We ran r2SCAN on La3WO6Cl3 (No. 176) and found that its ab-plane effective electron mass is 25 m₀ and its me*[001] is 2.5 m₀.
When sodium cyanate (No. 160) is calculated with r2SCAN, the formation energy is -1.04 eV per atom. In experiments on it, the formation enthalpy is -405 kJ/mol (298.15 K, critically evaluated thermochemical data).
When Ca2BiIrO6 (No. 148) is calculated with HSE06, the theoretical Eg (direct) is 1.33 eV.
When substitutional Ir on the Co site in Ca3ScCoO6 (No. 167) (sublattice concentration 1/4) is calculated with r2SCAN, the lattice parameter a is 9.173 Å, the length of lattice vector c is 10.59 Å, the average distance from the impurity site to the 6 nearest atoms is 2.049 Å and the volumetric strain based on volume per atom is 1.625 %.
When Cs3CdCl5 (No. 140) is calculated with r²SCAN+rVV10 shifted to the HSE06 gap, the long-wavelength limit of the optical refractive index n∞ is 1.66, the ion-clamped dielectric constant is 2.76, the index of refraction n for 589 nm light is 1.68, the optical anisotropy Δn in the long-wavelength limit is 0.002, the 589 nm birefringence is 0.002 and the νd is 44.
When Mg2BiSbO6 (No. 148) is calculated with r²SCAN+D3(BJ), the theoretical Eg is 3.18 eV.
When Sr2ScInS5 (No. 36) is calculated with r2SCAN, the n-type DOS effective mass is 0.79 m₀, the conduction band effective density of states Nc at room temperature is 1.8e+19 cm^-3, the ΔE to next CB is 0.24 eV, the effective mass of a hole (m*h) is 1.2 m₀, the effective hole mass for density of states calculations is 1.2 m₀ and the valence band effective density of states Nv at room temperature is 3.5e+19 cm^-3.
We ran r²SCAN+rVV10 on C8H8Br2CdN2S2 (No. 2) and found that its modulus of rigidity is 6.4 GPa, its Young's modulus of elasticity is 16.6 GPa, its transverse contraction ratio is 0.30, its calculated density is 2.56 g/cc, its bulk modulus is 12.9 GPa and its elastic anisotropy index Aᵁ is 5.5.
When Pt5SSe8Te (P3m1) is calculated with rev-vdW-DF2, the cell volume per atom is 20.6 Å³ per atom.
We ran r²SCAN and r²SCAN+rVV10 on In2Te2S (No. 109) and found that its static dielectric constant ε0 is 8.7.
We ran r²SCAN+U on BaMo(AsO4)2 (No. 147) and found that its bulk-to-shear modulus ratio is 1.76, its longitudinal acoustic velocity is 4.18 km s⁻¹, its shear-wave speed cs is 2.38 km s⁻¹, its average sound velocity is 2.64 km s⁻¹, its Debye temperature is 322 K and its theoretical minimum κL is 0.83 W/m·K.
We ran r2SCAN on Pd5InP (P4/mmm) and found that its max. phonon frequency is 329 cm^-1, its arithmetic mean of the phonon frequencies is 158 cm^-1, its Debye temp. (from avg. phonon frequency) is 303 K, its maximum phonon gap width Δω_max is 54 cm^-1, its ZPVE is 29.4 meV per atom and its cV(298 K) is 0.243 kJ/(kg K).